First-principles data

monoclinic Zn₅SeTe₄ in Cm, no. 8 by Stillinger-Weber (force field) -> cell volume per atom 27 Å3/atom
La2In3Pb5 in Cmmm by r2SCAN -> cell volume per atom 30 Å3/atom
Li2MgCdN2 in R3m by PET-OMat-S (machine-learned potential) -> cell volume per atom 12 Å3/atom
wurtzite CdSe in P63mc, +2.4% uniaxial strain along [1-100] by HSE06 -> cell volume per atom 29 Å3/atom; vs measured: unstrained CdSe (P63mc): volume = 28.05 Å³/atom (diffraction)